Simulation summary

We ran PBE on Pd in Fm-3m (-3% biaxial strain in the (001) plane) and found that its volume is 15 Å³/atom. In the lab, unstrained Pd (Fm-3m) shows a volume of 14.75 Å³/atom (diffraction).

When ZnMoO4 in P-43m is calculated with r2SCAN+D4, the volume is 13 Å³/atom. In experiments on ZnMoO4 (P-1), the volume is 14.27 Å³/atom (diffraction).